HISS predicts that La4Bi3Te in P2/c (biaxially strained by +1% in the (100) plane) has a volume per atom of 36.2 Å3/atom. r²SCAN predicts that Ni2ZrSnO6 in R3 (in the ferromagnetic phase) (remark: doubtful) has a hole effective mass m_h* harmonically averaged over directions of 1.889 m₀. r2SCAN+rVV10 and r2SCAN predicts that titanyl fluoride (TiOF2) in C2221 has an elastic modulus c44 of 32.9 GPa, an elastic modulus c55 of 87.0 GPa and an elastic modulus c66 of 21.9 GPa. MACE-MPA-0 (machine-learned potential) gives BaSrAu2As2 in P-3m1 (1/1 superlattice) a compression modulus of 53 GPa. r²SCAN gives HfTiAgAu in P4mm a Hf 5d partial density of states at the Fermi level per eV per Hf atom of 0.55, a Ti 3d partial density of states at the Fermi level per eV per Ti atom of 0.89, an Ag 4d partial density of states at the Fermi level per eV per Ag atom of 0.035 and an Au 5d partial density of states at the Fermi level per eV per Au atom of 0.045. r²SCAN gives HfZr2Ni4Bi2Sb2 in I-42m a Sb quadrupolar coupling constant C_Q (absolute value) of 87.6 MHz and a highest nuclear quadrupole resonance frequency of antimony of 23.4 MHz. r²SCAN gives Cs3RbTc2O8 in C2/m a local magnetic moment on Tc of 0.41 μ_B. r²SCAN predicts that BiPtSe in P3m1 has a zz component of the Bi electric-field-gradient tensor in its principal axis system of 16.8 ×10²¹ V/m², a (V_xx − V_yy)/V_zz at the Bi site of 0.00, a Bi quadrupolar coupling constant C_Q (absolute value) of 172 MHz, a highest nuclear quadrupole resonance frequency of bismuth of 28.6 MHz, a zz component of the Se electric-field-gradient tensor in its principal axis system of 1.80 ×10²¹ V/m² and a (V_xx − V_yy)/V_zz at the Se site of 0.00. r2SCAN+rVV10 predicts that CsKSrI4 in I4mm has an electron density-of-states effective mass of 0.41 m₀, an effective density of states for electrons at T = 300 K of 6.5e+18 per cm³, an energy distance from the lowest conduction band to the next of 0.01 eV, a hole effective mass of 2.8 m₀, an effective hole mass for density of states calculations of 3.9 m₀ and an effective density of states in the valence band at 300 K of 2e+20 per cm³. r2SCAN+rVV10 predicts that CdSb2 in P-3m1 (remark: metallic, and in good metals electrons carry most of the heat) has a charge-carrier thermal conductivity LσT at 300 K calculated with r²SCAN of 28 W/m-K, a bulk-to-shear modulus ratio of 2.33, a longitudinal speed of sound of 3.29 km/s, a S-wave velocity V_S of 1.72 km/s, an average sound velocity of 1.92 km/s, a Debye temperature T_D of 189 K and a theoretical minimum κ_L of 0.41 W/m-K. HSE06 predicts that C11H14BCoF4 in Cc has a computed minimum direct band gap of 4.15 eV and a computed fundamental gap including spin–orbit effects of 4.06 eV. r2SCAN+rVV10 predicts that Sr2PaS4 in Pbam has a hull distance of 19 meV/atom, a cohesive energy (E_coh) of 5.54 eV atom⁻¹, a density ρ of 4.71 g/cm³ and a SOC-corrected formation energy of -2.245 eV atom⁻¹. r2SCAN with the coupling to phonons gives Ti2GeH in I4/mcm a γ (r2SCAN, with SOC correction if any) of 5.37 mJ/(mol K²). r²SCAN predicts that LaRu2Ga2B in P4/mmm has a spectral reflectance R(λ) at 450 nm of 41 %, a spectral reflectance R(λ) at 550 nm of 43 %, a spectral reflectance R(λ) at 633 nm of 47 % and a spectral reflectance R(λ) at 650 nm of 48 %. HSE06 + SOC predicts that electrons in SnP2Se3S3 in R3 has a thermopower S with 1e+18 carriers/cm³ at 900 K of -624 uV/K, a thermopower S with 1e+19 carriers/cm³ at 900 K of -429 uV/K, a thermopower S with 1e+20 carriers/cm³ at 900 K of -253 uV/K and a thermopower S with 1e+21 carriers/cm³ at 900 K of -112 uV/K. optB88-vdW gives Rh7Al in Fm-3m a formation energy per atom of -0.27 eV atom⁻¹. r2SCAN+rVV10 gives a tetragonal HfH2(112)/rhombohedral Al2O3(0001) stack (remark: this method failed a lab check: work of separation) an interface separation energy of 1.61 J m-2. the study of adsorption in HSE06 (starting from r2SCAN's structures) gives a (0 1 0) slab of Ti4In2C in Pnnm an E_ads(H) from HSE06 of -0.83 eV. r2SCAN+rVV10 with HSE06 band edges gives hexagonal BN(0001) with a hexagonal Ti2AlC(0001) overlayer (remark: this method failed a lab check: a barrier's change between two metals on one substrate) a Schottky barrier Φ_n of 1.87 eV and a Schottky barrier Φ_p of 3.65 eV. r2SCAN+U+rVV10 predicts that Rb2TlCrBr6 in P21/c has a formation energy per atom of -1.39 eV atom⁻¹. r2SCAN + SOC gives free holes in cotunnite (plumbous chloride) in Pnma a thermopower S with 1e+18 carriers/cm³ at 300 K of 694 uV/K, a thermopower S with 1e+19 carriers/cm³ at 300 K of 496 uV/K, a thermopower S with 1e+20 carriers/cm³ at 300 K of 300 uV/K and a thermopower S with 1e+21 carriers/cm³ at 300 K of 127 uV/K. r²SCAN gives a neutral Pb monovacancy (V_Pb) in AgPbBr3 in Pm (cell size N_atoms = 35) an avg. 1NN radial relaxation around the defect (+ outward, − inward) of -0.064 Å and a largest host-atom relaxation distance of 0.573 Å. r2SCAN+U+rVV10 gives Fe3(PO4)2·8H2O in C2/m a zz component of the P electric-field-gradient tensor in its principal axis system of 1.55 ×10²¹ V/m² and a (V_xx − V_yy)/V_zz at the P site of 0.34. r2SCAN with HSE06 band edges gives O-site C (C_O) in zinc selenite (ZnSeO3) in Pnma (defect on 8d at 0.19, 0.08, 0.37, under the growth conditions where it forms most easily) (remark: further charges may be stable) a defect formation energy with E_F halfway between the VBM and CBM of 7.04 eV. r²SCAN predicts that Ca4InO5 in I4/m has a lowest plasma energy ħω_p over all polarisations of 0.62 eV, an ω_p,mid/ω_p,max (principal values) of 0.16, a flat-surface solar absorptance of 74 %, a daylight transmittance at a film thickness of 10 nm of 97 %, a −Re(ε)/Im(ε) at a wavelength of 633 nm of 0.00 and a spectral reflectance at 633 nm of 11 %. r²SCAN gives Y12Al7Ge in I4/mcm an average Y Bader charge of 1.40 e, an average Al Bader charge of -2.10 e and an average Ge Bader charge of -2.13 e. When CsSmGeSe4 (P212121) is measured, the band gap is 2.2 eV. HISS predicts that CsSmGeSe4 in P212121 (on the r2SCAN+rVV10 structure) (remark: 4f levels left out) has a computed energy band gap of 2.91 eV. r2SCAN with HSE06 band edges gives the interface between MgIn and GaN(10-10) (remark: this method failed its lab check) a Schottky barrier Φ_n of 0.93 eV and a Schottky barrier Φ_p of 2.22 eV. r2SCAN with HSE06 band edges gives O-site N (N_O) in barium sulphate (BaSO4) in Pnma (4c (0.41, 0.25, 0.89)) an acceptor level (0/-1) above E_v of 2.97 eV and an acceptor level (0/-1) below E_c of 5.15 eV. HSE06 predicts that Ba2NbMoO6 in Fm-3m has a largest sphere-integrated Mo moment magnitude of 1.59 μ_B. r2SCAN+rVV10 shifted to the HSE06 gap gives K3USe4 in P2/c a computed absorption onset relative to the band gap of 0.17 eV, a threshold energy for direct absorption of 10 per micrometer of 2.60 eV, an optical absorption coefficient for vertical transitions at a wavelength of 589 nm of 0.00 per μm and a limiting efficiency of a 0.5-micrometre-thick solar cell based on the direct absorption spectrum of 14.4 %. r2SCAN+rVV10 gives C30H26F8N4O2 in P-1 an effective mass of electrons at an angle of 9° to [111] of 4.6 m₀ and a m_e* at 11° from a of 25 m₀.